Calculated properties

With WC, we obtain for InBN2 [P-4m2] a hole effective mass m<sub>h</sub>* harmonically averaged over directions of 0.300 mₑ.

With GGA-PBE, we obtain for rhombohedral LiO<sub>3</sub>Br [R3m] a hole effective mass m<sub>h</sub>* harmonically averaged over directions of 1.085 mₑ.

Calculations on monoclinic Na<sub>2</sub>H<sub>3</sub>CO<sub>4</sub>F [P2<sub>1</sub>/m] (-1% biaxial strain in the (010) plane) with vdW-DF-cx (remark: doubtful) yield a hole effective mass m<sub>h</sub>* harmonically averaged over directions of 5.460 mₑ.

Calculations on cubic ordered K<sub>1.25</sub>Na<sub>0.75</sub>S [P-43m] with r2SCAN+D4 (remark: doubtful) yield a hole effective mass m<sub>h</sub>* harmonically averaged over directions of 4.659 mₑ.

With PBE+D3(BJ), we obtain for monoclinic ordered In<sub>0.5</sub>Ga<sub>0.5</sub>AlSe<sub>3</sub> [Pm] a hole effective mass m<sub>h</sub>* harmonically averaged over directions of 0.748 mₑ.

Calculations on tetragonal calcium zinc arsenide Ca<sub>2</sub>ZnAs<sub>2</sub> [I4/mmm] with r²SCAN yield a hole effective mass m<sub>h</sub>* harmonically averaged over directions of 0.375 mₑ.

Calculations on zinc-blende Si<sub>0.5</sub>Ge<sub>0.5</sub> [F-43m] (-1% biaxial strain in the (001) plane) with r²SCAN yield a hole effective mass m<sub>h</sub>* harmonically averaged over directions of 0.160 mₑ, a strain energy of 2.235 meV/atom and an average in-plane stress (σ<sub>xx</sub> + σ<sub>yy</sub>)/2 (tensile > 0) of -1.696 GPa.

With r²SCAN, we obtain for tetragonal GaB<sub>2</sub>N<sub>2</sub>P [I-4m2] a hole effective mass m<sub>h</sub>* harmonically averaged over directions of 0.344 mₑ, a G<sub>VRH</sub> of 170.0 GPa, a Young's modulus E in the Hill approximation of 403.9 GPa, a stiffness matrix element C11 of 459.6 GPa and a stiffness matrix element C12 of 33.86 GPa.

With PW91, we obtain for ZnSe [F-43m] (on the lattice of ZnS) a hole effective mass m<sub>h</sub>* harmonically averaged over directions of 0.254 mₑ. Experimentally, unstrained ZnSe (zincblende, F-43m) has a hole mass of 0.6 m_e (300 K).

Calculations on trigonal mercury cadmium zinc telluride HgCdZnTe<sub>3</sub> [P3m1] with GLLB-SC yield a hole effective mass m<sub>h</sub>* harmonically averaged over directions of 0.077 mₑ.

Calculations on cubic ordered Cs<sub>0.25</sub>Na<sub>0.75</sub>Cl [Pm-3m] with GGA-PBEsol (remark: doubtful) yield a hole effective mass m<sub>h</sub>* harmonically averaged over directions of 0.897 mₑ.

Calculations on B3N2P [I-4m2] with GLLB-SC (remark: doubtful) yield a hole effective mass m<sub>h</sub>* harmonically averaged over directions of 0.429 mₑ.

With LDA, we obtain for hexagonal ordered W<sub>0.5</sub>Mo<sub>0.5</sub>Te<sub>2</sub> [P-6m2] (remark: doubtful) a hole effective mass m<sub>h</sub>* harmonically averaged over directions of 0.546 mₑ.

Calculations on SrGaSiH [P3m1] with GGA-PBEsol (remark: doubtful: the gap is so narrow that the bands may be inverted) yield a hole effective mass m<sub>h</sub>* harmonically averaged over directions of 0.518 mₑ.

Calculations on cubic zirconium cobalt phosphide ZrCoP [F-43m] with LDA yield a hole effective mass m<sub>h</sub>* harmonically averaged over directions of 1.205 mₑ, a G<sub>VRH</sub> of 92.97 GPa, a Young's modulus E in the Hill approximation of 240.0 GPa, a stiffness matrix element C11 of 335.5 GPa and a stiffness matrix element C12 of 119.3 GPa.

Calculations on cubic gallium(III) phosphide with LDA yield a hole effective mass m<sub>h</sub>* harmonically averaged over directions of 0.197 mₑ. Experimentally, it has a hole mass of 0.6 m_e (cubic).

With GGA-PBEsol, we obtain for HfGe2Si3N8 [Cm] (+0.8% uniaxial strain along [001]) (remark: doubtful) a hole effective mass m<sub>h</sub>* harmonically averaged over directions of 0.656 mₑ.

With RPBE, we obtain for orthorhombic ordered In<sub>0.5</sub>Al<sub>0.5</sub>P<sub>0.5</sub>As<sub>0.5</sub> [Pmm2] a hole effective mass m<sub>h</sub>* harmonically averaged over directions of 0.166 mₑ.

With GGA-PBE, we obtain for trigonal HfSiC<sub>2</sub> [P3m1] a hole effective mass m<sub>h</sub>* harmonically averaged over directions of 0.912 mₑ.

With LDA, we obtain for cubic CaF<sub>2</sub> (calcium fluoride) [Fm-3m] (-3% biaxial strain in the (001) plane) a hole effective mass m<sub>h</sub>* harmonically averaged over directions of 1.728 mₑ.

With LDA, we obtain for rock-salt zinc(II) oxide a hole effective mass m<sub>h</sub>* harmonically averaged over directions of 0.737 mₑ, a G<sub>VRH</sub> of 76.09 GPa, a Young's modulus E in the Hill approximation of 203.6 GPa, a stiffness matrix element C11 of 289.0 GPa and a stiffness matrix element C12 of 169.1 GPa. When ZnO (P63mc) is measured, the hole mass is 0.59 m_e (overall value), the shear modulus is 44.2 GPa and the Young's modulus is 123 GPa (298 K, isotropic average from single-crystal elastic constants).

Calculations on orthorhombic ordered Sc<sub>2</sub>Hf<sub>0.5</sub>Zr<sub>0.5</sub>O<sub>5</sub> [Amm2] (-1% biaxial strain in the (001) plane) with GGA-PBEsol (remark: doubtful: the differences between the cells may be largely numerical noise or rounding) yield a hole effective mass m<sub>h</sub>* harmonically averaged over directions of 1.566 mₑ.

With r²SCAN, we obtain for cubic K<sub>3</sub>OI [Pm-3m] (at 4 GPa) a hole effective mass m<sub>h</sub>* harmonically averaged over directions of 1.251 mₑ.

With LDA, we obtain for hexagonal GaN (gallium(III) nitride) [P6<sub>3</sub>/mmc] a hole effective mass m<sub>h</sub>* harmonically averaged over directions of 1.550 mₑ. Experimentally, GaN (phase not stated) has a hole mass of 0.6 m_e (4 K).

Calculations on cuprite copper(I) oxide with LDA yield a hole effective mass m<sub>h</sub>* harmonically averaged over directions of 0.385 mₑ. When it is measured, the hole mass is 0.58 m_e (cuprite).

With r²SCAN, we obtain for Al2GeSiO7 [Cm] (remark: doubtful) a hole effective mass m<sub>h</sub>* harmonically averaged over directions of 1.919 mₑ.

Calculations on triclinic ordered YGaAl<sub>0.5</sub>In<sub>0.5</sub>N<sub>3</sub> [P1] (+0.8% biaxial strain in the (001) plane) with r²SCAN yield a hole effective mass m<sub>h</sub>* harmonically averaged over directions of 1.518 mₑ.

With GGA-PBEsol, we obtain for NaAuRe2O8 [I-4] (at 3 GPa) (remark: doubtful) a hole effective mass m<sub>h</sub>* harmonically averaged over directions of 3.913 mₑ.

Calculations on trigonal gallium indium nitride Ga<sub>5</sub>InN<sub>6</sub> [P3m1] (+1% biaxial strain in the (0001) plane, other dimensions held) with r2SCAN+rVV10 yield a hole effective mass m<sub>h</sub>* harmonically averaged over directions of 0.584 mₑ, a strain energy of 3.326 meV/atom and an average in-plane stress (σ<sub>xx</sub> + σ<sub>yy</sub>)/2 (tensile > 0) of 4.329 GPa.

Calculations on trigonal ordered Cd<sub>0.5</sub>Hg<sub>0.5</sub>BeTe<sub>2</sub> [P3m1] with GGA-PBE yield a hole effective mass m<sub>h</sub>* harmonically averaged over directions of 0.237 mₑ.

Calculations on defect chalcopyrite zinc thiogallate (on the lattice of CdGa2S4) with LDA yield a hole effective mass m<sub>h</sub>* harmonically averaged over directions of 0.468 mₑ.

Calculations on cubic zinc telluride (-1% biaxial strain in the (110) plane) with PBEsol+D3(BJ) yield a hole effective mass m<sub>h</sub>* harmonically averaged over directions of 0.196 mₑ, a strain energy of 1.772 meV/atom and an average in-plane stress (σ<sub>xx</sub> + σ<sub>yy</sub>)/2 (tensile > 0) of -1.046 GPa. Experimentally, unstrained ZnTe (zincblende, F-43m) has a hole mass of 0.65 m_e (300 K).